Q: What does r²SCAN give for the complex formed by a magnesium atom occupying a zirconium lattice site and a silicon atom occupying a zirconium lattice site (MgZr–SiZr) in monoclinic zirconium oxide (space group P21/c) (remark: the host may rearrange around Mg_Zr–Si_Zr(+1); a lower state of Mg_Zr–Si_Zr(+1) may be missing)?
A: The binding energy (positive if they attract) (Mg_Zr(0) + Si_Zr(+1) → Mg_Zr–Si_Zr(+1)) is 1.11 eV.

Q: What does HSE06 give for InAlPb2 (space group P4/mmm) (remark: doubtful: it relaxed to a cell whose proportions differ from the given one's by over 8%)?
A: The lowest optical phonon at the zone centre (negative if imaginary) is 31.02 cm⁻¹.

Q: What does r²SCAN give for LiCu2P2 (space group I4/mmm)?
A: The density of states within about 0.2 eV of the Fermi level is 0.184 states/eV per atom.

Task: estimate the LDA result for Sr2RuN2 (space group I4/mmm).
Answer: shear modulus (Hill average) 36.36 GPa, Young's modulus (Hill average) 95.43 GPa, elastic constant C11 105.2 GPa, elastic constant C12 80.26 GPa, elastic constant C13 49.55 GPa and elastic constant C33 207.0 GPa

Q: What does r²SCAN give for SrAu2GaSn (space group P4/nmm)?
A: The states at Fermi level with spin-orbit coupling is 0.41 per eV per atom.

Q: What does r²SCAN+U+rVV10 give for potassium enneachloroditungstate(III) (space group P63/m)?
A: The volume is 25.1 Å³ per atom.
As measured, it has a volume of 25.86 Å³/atom (diffraction).

Q: What does r²SCAN+rVV10 give for CsPbLaO3 (space group P21/m)?
A: The electron density of states mass is 0.81 m_e, the effective density of conduction states at 300 K is 1.8e+19 per cm³, the distance to the next conduction band is 0.14 eV, the hole mass is 5.8 m_e, the hole density of states mass is 12 m_e and the effective density of valence states at 300 K is 9.8e+20 per cm³.

Task: estimate the r²SCAN result for Ac2Se3 (space group Pnma).
Answer: bulk modulus 59 GPa

Q: What does r²SCAN give for Tc2O3F2 (space group P-1)?
A: The electron density of states mass is 1.6 m_e, the effective density of conduction states at 300 K is 4.9e+19 per cm³, the distance to the next conduction band of its spin is 0.09 eV, the hole mass is 3.6 m_e, the hole density of states mass is 6.2 m_e and the effective density of valence states at 300 K is 3.8e+20 per cm³.

Q: What does DD-RSH-CAM give for N vacancy in CsCa(N3)3·H2O (space group P-1) (site 2i at 0.04 0.82 0.45)?
A: The transition level above valence band (+1/0) is 4.93 eV, the transition level below conduction band (+1/0) is 2.71 eV, the transition level above valence band (0/-1) is 6.07 eV, the transition level below conduction band (0/-1) is 1.57 eV, the transition level above valence band (-1/-2) is 7.04 eV and the transition level below conduction band (-1/-2) is 0.60 eV.

Q: What does HSE06 give for strontium chromate(VI) (space group Cmcm)?
A: The calculated band gap is 3.89 eV.
Measurements on SrCrO4 (P21/c) find a band gap of 2.44 eV (powder, UV-visible diffuse reflectance).

Task: estimate the r²SCAN result for MnCoAs (space group P4/nmm).
Answer: energy given off on taking up N2 1.19 eV per molecule and mass that the first step takes up as N2 7.4 %

Task: estimate the r²SCAN result for SrHf(PO4)2 (space group C2/m).
Answer: elastic constant (C44) 59.8 GPa, elastic constant (C55) 38.2 GPa, elastic constant (C66) 42.9 GPa, elastic constant (C15) -16.0 GPa, elastic constant (C25) -23.7 GPa and elastic constant (C35) -9.8 GPa

Q: What does r²SCAN+U give for NiRhTaO6 (space group P42nm)?
A: The bulk modulus is 204 GPa.

Q: What does r²SCAN+rVV10 give for Al2GeSb2 (space group P-421m)?
A: The density is 4.41 g/cm³, the energy above competing phases is 34 meV/atom and the cohesive energy is 3.58 eV/atom.

Task: estimate the r²SCAN result for NbVNiRh (space group Pmmm).
Answer: field gradient Vzz (Nb) -2.24 ×10²¹ V/m², field gradient's asymmetry (Nb) 0.19, quadrupole coupling size (Nb) 17.3 MHz, highest NQR line (Nb) 2.88 MHz, field gradient Vzz (V) -0.69 ×10²¹ V/m² and field gradient's asymmetry (V) 0.60

Q: What does rev-vdW-DF2 give for NbTi2SSe5 (space group P3m1)?
A: The volume is 21.0 Å³ per atom.

Q: What does r²SCAN give for ScC6As (space group P63mc)?
A: The volume is 18.8 Å³ per atom.

Q: What does r²SCAN+rVV10 give for indium monobismuthide (space group Cmce)?
A: The formation energy is 0.04 eV per atom.

Task: estimate the HSE06 result for La vacancy in amorphous La2O3 (mean over sites) (remark: this method failed its lab check; a learned potential made the glass).
Answer: effective correlation energy U (charge -2) -1.30 eV

Task: estimate the r²SCAN result for La in dilute solid solution in BaAu2 (space group P6/mmm) (remark: it replaces Ba; with a chemical potential of -2.14 eV for the replaced atom).
Answer: heat of solution from its element -1.94 eV

Q: What does r²SCAN+rVV10 give for C10H16CoN2O4S4 (space group P21/c)?
A: The site moments (Co) is 2.50 μB.

Q: What does r²SCAN with HSE06's shift give for Se0.39Ge0.3Ga0.16In0.15 glass (remark: a learned potential made the glass)?
A: The refractive index at 1550 nm is 3.983.

Q: What does r²SCAN give for Sc2Au6Zn (space group P42/mnm)?
A: The quadrupole coupling size (Zn) is 5.79 MHz and the highest NQR line (Zn) is 1.61 MHz.

Task: estimate the a search for surface states (r²SCAN) result for Sr8PtSi2O14 (space group C2) (remark: may differ on a face or cut of like energy).
Answer: calculated reach of empty surface states into the gap 0.09 eV, calculated reach of filled surface states into the gap 0.00 eV and calculated part of the gap that surface states fill 0.09 eV

Q: What does r²SCAN give for Ba3V2O3S4 (space group P63)?
A: The mean linear thermal expansion (100 K) is 10.5 ppm/K, the mean linear thermal expansion (200 K) is 13.8 ppm/K, the mean linear thermal expansion (300 K) is 14.8 ppm/K, the mean linear thermal expansion (400 K) is 15.2 ppm/K, the mean linear thermal expansion (500 K) is 15.4 ppm/K and the mean linear thermal expansion (700 K) is 15.6 ppm/K.

Task: estimate the PBEsol result for TaHf2W3 (space group P4/mmm).
Answer: elastic constant C33 281.9 GPa, elastic constant C44 74.56 GPa, Poisson's ratio (Hill average) 0.356, longitudinal speed of sound in a polycrystal 4.121 km/s, transverse speed of sound in a polycrystal 1.950 km/s and elastic Debye temperature 251.9 K

Task: estimate the PET-OMat-S (machine-learned potential) result for MgIn2SiTeSe3 (space group Cm).
Answer: formation energy -0.53 eV per atom

Task: estimate the HSE06 result for the hydrogen interstitial (H_i) in SrTeSe2 (space group Pm).
Answer: transition level above valence band (+1/0) 0.94 eV and transition level below conduction band (+1/0) 0.00 eV

Task: estimate the r²SCAN result for L21 LuAu2In.
Answer: permittivity at 633 nm (ε1) -21 and permittivity at 633 nm (ε2) 11

Task: estimate the PBEsol result for the (100) surface of HfCrN (space group P4/nmm) (9.3 Å film) (remark: doubtful).
Answer: mean distance to the nearest neighbour 2.053 Å, distance between the film's outermost nuclei 7.822 Å and shortest distance between two atoms 1.969 Å

Q: What does r²SCAN give for lithium cadmium borate (space group P-6)?
A: The elastic constant (C11) is 191 GPa, the elastic constant (C12) is 75.5 GPa, the elastic constant (C13) is 56.7 GPa, the elastic constant (C33) is 132 GPa and the elastic constant (C44) is 11.3 GPa.